Hf2SrBaO6 [No. 65], Fe(Hf) center, 25% Fe-doped by PBE => net μ_spin per cell 4 μ_B, maximum atom-resolved spin moment 3.130 μ_B
antimony trifluoride (SbF3) [No. 40] by r²SCAN+D4 => volumetric mass density 4.66 g cm⁻³, E_hull (compound itself excluded from the hull) -80 meV per atom; vs expt.: density 4.38 g/cm³ (288 to 298 K)
Fe2Sr2O5 [No. 15], double counting: following, kelvin: 600 by PBEsol+DMFT at 600 K, paramagnetic => DMFT spectral gap in the paramagnetic state 2.3 eV, largest screened local moment along one axis from paramagnetic DMFT 4.6 μ_B, largest single-axis instantaneous local moment from dynamical mean-field theory 4.65 μ_B; vs expt.: Fe2Sr2O5 (Ima2): band gap 2.0 eV (film, optical transmission edge)
perovskite NaSbO3 [Pnma] by PBE => volumetric mass density 5.41 g cm⁻³, E_hull (compound itself excluded from the hull) 91 meV per atom, atomisation energy per atom 4.13 eV per atom; vs expt.: NaSbO3 (brizziite, R-3): density 4.95 g/cm³ (calculated from X-ray cell)
Sr4RbSb2I3 [No. 166] by r²SCAN => E_f -1.61 eV per atom
PdMnAs [No. 129] by PBE => largest atom-resolved magnetic moment 3.73 μ_B, volume magnetization μ0M 0.95 T, magnitude of the spin polarization at the Fermi level 70 %, energy by which FM order is favored over the best competing order 41 meV per magnetic atom
W3O12B2 [No. 8] by r²SCAN => net magnetic moment μ 0.00 μB per atom
AgCrK4As3 [No. 11] by r²SCAN => net magnetic moment μ 0.00 μB per atom
Cs3Ni2F10 [Pmmm] by r²SCAN+U => V/N 22.5 Å3/atom
YC6 [No. 221] by LDA => mean density of states in a window of roughly ±0.2 eV centred on EF 0.238 states/eV per atom
Li2MnO2 [I212121] by HSE06 => net magnetic moment μ 0.00 μB per atom
UCrBaO7 [No. 63] by r²SCAN+rVV10 => V/N 13.2 Å3/atom
BiPd5CsS2 [No. 123], wavelength: 633, thickness: 10 by r²SCAN+rVV10, from the optical spectrum => conduction-electron plasma energy 3.68 eV
Tc3Ti [No. 123] by PBEsol => logarithmically averaged phonon energy ħω_log 16.3 meV, defect-free London length λL 40 nm, intrinsic coherence length ξ0 53 nm, superconducting gap variation over the Fermi surface 97 %, product λ⟨ω²⟩ of EPC constant and mean square phonon frequency 300 meV²
AlY2LiSi2 [No. 189] by r²SCAN => volumetric mass density 3.73 g cm⁻³, E_hull (compound itself excluded from the hull) 86 meV per atom, atomisation energy per atom 4.38 eV per atom, density of states at the Fermi energy 0.44 per eV per atom
trigonal tellurium, (0001)-oriented surface, film thickness 6.0 Å by r²SCAN (remark: doubtful: it includes the strain energy of another functional's geometry) => E_surf 0.25 J m⁻²
wurtzite magnesium sulfide by r²SCAN => ion-clamped dielectric constant 3.76, lowest optical phonon frequency at Γ 93 cm^-1, top of the phonon spectrum at Γ with the LO–TO correction applied 436 cm^-1; vs expt.: MgS (rock salt, Fm-3m): electronic permittivity 5.1
SnPb2F6 [No. 14] by HSE06 => calculated direct band gap 4.56 eV, calculated fundamental gap including spin–orbit effects 4.34 eV
ZrHf2S3Se3 [No. 8], 2D form, 2-layer slab by vdW-DF-C09 => energy of cleavage 0.45 J m⁻²
NaMnF3 [R3c] by r²SCAN+U => largest atom-resolved magnetic moment 4.24 μ_B, volume magnetization μ0M 0.00 T, energy by which FM order is favored over the best competing order -21 meV per magnetic atom
MgAl2O4 spinel [Fd-3m], -4.5% biaxial strain in the (001) plane by PBE0@PBE => calculated Eg (direct) 8.178 eV
c-boron nitride by PBEsol => elastic stiffness c44 456.2 GPa, Poisson's ratio from the Hill-averaged bulk and shear moduli 0.123, Vickers hardness (empirical model) 58.62 GPa, aggregate compressional wave velocity VP 16.04 km/s, transverse sound velocity vt of the polycrystalline aggregate 10.51 km/s, elastic-constant Debye temperature TD 1901 K; vs expt.: C44 480 GPa (cubic), Poisson's ratio 0.15 (cubic), Knoop hardness 4700 kgf/mm² (cubic, HK 50), longitudinal speed of sound 16420 m/s (zinc blende, average calculated from measured elastic moduli), transverse speed of sound 11200 m/s (zinc blende, orientational average, inelastic X-ray scattering), Debye temperature 1700 K (zincblende, derived from infrared spectrum, infrared spectroscopy)
AuPtNi4 [No. 123] by r²SCAN (remark: the magnetic order is undecided) => net magnetic moment μ 0.56 μB per atom
LiSi8 [No. 215] by r²SCAN => calculated E_gap 0.00 eV
AuBeRbS2 [No. 69] by HSEsol => V/N 23.3 Å3/atom
neodymium vanadate (NdVO4) [No. 141] by PET-OMat corrected by r²SCAN => magnitude of the mean linear thermal expansion coefficient from 300 to 1200 K 5.7 10⁻⁶/K, spread in axial thermal expansivity (largest minus smallest) from 300 to 1200 K, by molecular dynamics with an interatomic potential corrected by density functional theory 7.4 10⁻⁶/K
titanium arsenide (TiAs) [No. 194], (11-20)-oriented surface, film thickness 9.0 Å by r²SCAN (remark: doubtful: it includes the strain energy of another functional's geometry) => E_surf 1.51 J m⁻²
indium monotelluride (InTe) [No. 194], 2D form, 2-layer slab by PBE+D3(BJ) => energy of cleavage 0.30 J m⁻²
Ga4Ag4Mg [No. 161] by PBE => net magnetic moment μ 0.00 μB per atom
Sn3Sc4S12 [No. 10] by r²SCAN => V/N 23.1 Å3/atom
MgSr2P2 [No. 62] by HSE06 => calculated E_gap 1.92 eV
Sn2GeSiO8 [No. 3] by PBE => calculated largest eigenvalue gap in the neighborhood of the Fermi level 2.196 eV, calculated electronic gap between occupied and empty levels 2.196 eV